Calculated properties

* Cd$_{4}$SeTe$_{3}$ (space group Pm), (001)-plane biaxial strain: -1.5%: PET-OMAD-S (machine-learned potential) (remark: without LO-TO splitting) highest Γ-point phonon frequency 180 cm⁻¹
* NaAlO2 (space group I-42d): hybrid DFT (HSE06) (remark: without LO-TO splitting) highest Γ-point phonon frequency 810 cm⁻¹
* TiFeCoSi (space group F$\bar{4}$3m): DFT (PBEsol) (remark: without LO-TO splitting) highest Γ-point phonon frequency 336 cm⁻¹
* Cu$_{2}$SiO$_{3}$ (space group Imm2): DFT (r2SCAN) (remark: has imaginary modes; without LO-TO splitting) highest Γ-point phonon frequency 928 cm⁻¹
* Y$_{3}$WB$_{7}$ (space group Cmcm): DFT (r2SCAN) (remark: has imaginary modes; without LO-TO splitting) highest Γ-point phonon frequency 766 cm⁻¹
* Zn$_{2}$HfO$_{4}$ (space group C2/m): DFT (r2SCAN) (remark: without LO-TO splitting) highest Γ-point phonon frequency 737 cm⁻¹
* At$_{2}$I (space group C2): DFT-LDA (remark: without LO-TO splitting) highest Γ-point phonon frequency 131 cm⁻¹
* Ti$_{3}$PtN (space group Pm$\bar{3}$m): DFT (r2SCAN) (remark: doubtful; without LO-TO splitting) highest Γ-point phonon frequency 669 cm⁻¹
* TiCuGe (space group P4/nmm): DFT (PBEsol) (remark: without LO-TO splitting) highest Γ-point phonon frequency 290 cm⁻¹
* Rb$_{2}$AuH$_{5}$ (space group I4mm): PET-OMAD-S (machine-learned potential) (remark: without LO-TO splitting) highest Γ-point phonon frequency 2034 cm⁻¹
* Al$_{2}$ZnGeN$_{4}$ (space group I$\bar{4}$): DFT (r2SCAN) (remark: without LO-TO splitting) highest Γ-point phonon frequency 738 cm⁻¹
* Sr2MgWO6 (space group Fm-3m): DFT (r2SCAN) (remark: has imaginary modes; without LO-TO splitting) highest Γ-point phonon frequency 873 cm⁻¹; vs measured: Sr2MgWO6 (I4/m): highest zone-centre phonon = 857 cm⁻¹ (powder, Raman)
* Cu$_{3}$Ga$_{2}$Al (space group P4/mmm): hybrid DFT (HSE06) (remark: without LO-TO splitting) highest Γ-point phonon frequency 311 cm⁻¹